DFT results

TlTaS₃ in Pnma, no. 62 / r2SCAN / cv at 298 K 0.239 J g⁻¹ K⁻¹
orthorhombic barium fluoride / GW (G0W0 from r²SCAN) / calculated energy band gap 10.93 eV; vs experimental value: BaF2 (Fm-3m): band gap 10.5 eV
Mg₂ZrNi in P4mm, no. 99 / r2SCAN / Fermi-level density of states 0.66 per eV per atom
WMo₂ in Fmmm, no. 69 / r2SCAN / calculated energy band gap 0.00 eV
V₅ReRu₄ in P4/mmm, no. 123 / r²SCAN+rVV10 / cell volume per atom 13.3 Å^3/atom
germanium diphosphide in Pbam, no. 55, evaluated at temperature T = 300 K / r²SCAN+rVV10 / percentage ratio of third-order to harmonic forces under classical thermal sampling 14 / % of heat-carrying phonon scattering from 4ph processes 6 / percentage of lattice thermal conductivity from wave-like tunnelling 0.00
Cs₂SrInSb₂ in Ibam, no. 72 / r²SCAN+rVV10 / formation energy -0.70 eV/atom
CaLaCu₄ in Immm, no. 71 / r2SCAN / L* (CIELAB colour) 78 / CIELAB a* 10 / b* 5 / chroma in the CIE L*a*b* colour space 11
Hf₄PdAu in P4/mmm, no. 123 / r2SCAN / λ_dip (reflectance) 470 nm / reflectance at the dip 49 %
monoclinic Ba₂BiSbO₆ / r2SCAN / highest longitudinal-optic (LO) polar mode frequency 650 1/cm
CaRh₂Zn₄ in P4₂/mnm, no. 136 / r2SCAN / real part of the dielectric constant at a wavelength of 633 nm -7.2 / imaginary part of the relative permittivity at 633 nm 16
CaRuIrSi2 in I-4m2 / PBEsol / room-temperature resistivity 23.4 μΩ·cm
SrPbSe₂ (110) surface in P4/mmm, no. 123, 18.4-Å-thick slab / HISS+SOC / surface EA 3.60 eV
NaAcSe₂ in I4₁/amd, no. 141 / r²SCAN+rVV10 / ab-plane effective electron mass 0.81 mₑ / electron effective mass along c 0.48 mₑ
Ag2SO2 in Fdd2 / r2SCAN / formation energy 0.10 eV/atom
AgCd2GaSe4 in I-42m, Li on Cd's site, in the growth that favours it most / r²SCAN+rVV10 with HSE06 band edges / formation energy in the +1 charge state with the Fermi level at the valence band maximum 1.57 eV / formation energy in the 0 charge state with the Fermi level at the valence band maximum 0.97 eV / formation energy in the -1 charge state with the Fermi level at the valence band maximum 1.03 eV
TlCuO₂ in P6₃/mmc, no. 194, (0001) biaxial strain, ε = +3% / SevenNet-l3i5 (machine-learned potential) / cell volume per atom 16.6 Å^3/atom
Li₃PaTi₂Te₆ in C2/m, no. 12 / r²SCAN+rVV10 / modulus of the Pa atomic spin moment with SO coupling 0.74 Bohr magnetons / modulus of the Ti atomic spin moment with SO coupling 1.28 Bohr magnetons
Co₂Ni₈Ge in C2/m, no. 12 / r²SCAN with spin–orbit coupling / Co orbital moment for magnetization along the b axis 0.071 Bohr magnetons
Ti₄V₂Mo₅ in P1̄, no. 2 / r2SCAN / Fermi-level density of states 1.00 per eV per atom
Mg₆NiFeO₈ in Pmmm, no. 47 / r²SCAN+U / Ni 3d electron count per atom (filled states) 8.3 / mean energy of the filled nickel 3d states measured from the valence band edge -3.85 eV / Fe 3d electron count per atom (filled states) 6.2 / mean energy of the filled iron 3d states measured from the valence band edge -3.42 eV / O 2p electron count per atom (filled states) 5.5 / mean energy of the filled oxygen 2p states measured from the valence band edge -4.12 eV
Pt₅TlAs in P4/mmm, no. 123, electrons as charge carriers / HSE06 with spin–orbit coupling / thermoelectric power at 900 K and a carrier density of 1e+18 cm⁻³ -5 uV/K / thermoelectric power at 900 K and a carrier density of 1e+19 cm⁻³ -5 uV/K / thermoelectric power at 900 K and a carrier density of 1e+20 cm⁻³ -6 uV/K / thermoelectric power at 900 K and a carrier density of 1e+21 cm⁻³ -17 uV/K
PtIn₆Ga₂O₈ in Fm3̄m, no. 225 / r2SCAN / one-dimensional rms displacement of Pt atoms at 298 K 0.058 angstrom / one-dimensional rms displacement of In atoms at 298 K 0.075 angstrom / one-dimensional rms displacement of Ga atoms at 298 K 0.068 angstrom / one-dimensional rms displacement of O atoms at 298 K 0.078 angstrom
B2 ScAu, dilute Se impurity / r2SCAN (remark: it replaces Au) / heat of solution ΔH_sol at the solubility limit 1.07 eV / volume change 0.0 Å³ per solute atom